When CsZnCl3 in Pm-3m is calculated with PBEsol+D3, the lowest optical phonon frequency at Γ (imaginary shown as negative) is 58.10 cm-1.
We ran SevenNet-0 (machine-learned potential) on TaWMoN3 in P3m1 and found that its lowest optical phonon frequency at Γ (imaginary shown as negative) is 50.20 cm-1.
When Ni2AgSn in Fm-3m is calculated with PET-OMat-S (machine-learned potential), the lowest optical phonon frequency at Γ (imaginary shown as negative) is 138.9 cm-1.
As measured, LaAlO3 (R-3c) at ambient pressure has a thermal conductivity of 0.32 W/(cm K), or 32 W/(m K) (single crystal, substrate at superconducting YBCO bolometer operating temperature), a thermal conductivity of 9 W/(m K) (295 K) and a thermal conductivity of 11.5 W/(m K) (295 K, dc heated bar). We ran DFT-PBEsol on rhombohedral LaAlO3 in R-3c (at a pressure of 2 GPa) and found that its lowest optical phonon frequency at Γ (imaginary shown as negative) is 28.06 cm-1, its lattice thermal conductivity (κxx + κyy + κzz)/3 at room temperature is 8.221 W/m-K, its basal-plane (⊥ c) lattice thermal conductivity at room temperature is 7.526 W/m-K, its c-axis lattice thermal conductivity at room temperature is 9.611 W/m-K and its average lattice thermal conductivity of the isotopically pure crystal at room temperature is 8.229 W/m-K.
When CaCuN in P6_3/mmc is calculated with DFT-PBEsol, the lowest optical phonon frequency at Γ (imaginary shown as negative) is 108.8 cm-1.
When antifluorite Li2Se in Fm-3m (at 2 GPa) is calculated with DFT-PBEsol, the lowest optical phonon frequency at Γ (imaginary shown as negative) is 315.5 cm-1, the lattice thermal conductivity (κxx + κyy + κzz)/3 at room temperature is 16.07 W/m-K and the average lattice thermal conductivity of the isotopically pure crystal at room temperature is 18.28 W/m-K.
When MgGeN2 in P3m1 ((0001) in-plane biaxial strain of -0.8%) is calculated with DFT-PBEsol, the lowest optical phonon frequency at Γ (imaginary shown as negative) is 151.5 cm-1, the lattice thermal conductivity (κxx + κyy + κzz)/3 at room temperature is 59.31 W/m-K, the basal-plane (⊥ c) lattice thermal conductivity at room temperature is 68.35 W/m-K, the c-axis lattice thermal conductivity at room temperature is 41.22 W/m-K and the average lattice thermal conductivity of the isotopically pure crystal at room temperature is 66.99 W/m-K.
We ran MACE-MPA-0 (machine-learned potential) on Zr2TaSbN4 in P-6m2 and found that its lowest optical phonon frequency at Γ (imaginary shown as negative) is -75.52 cm-1.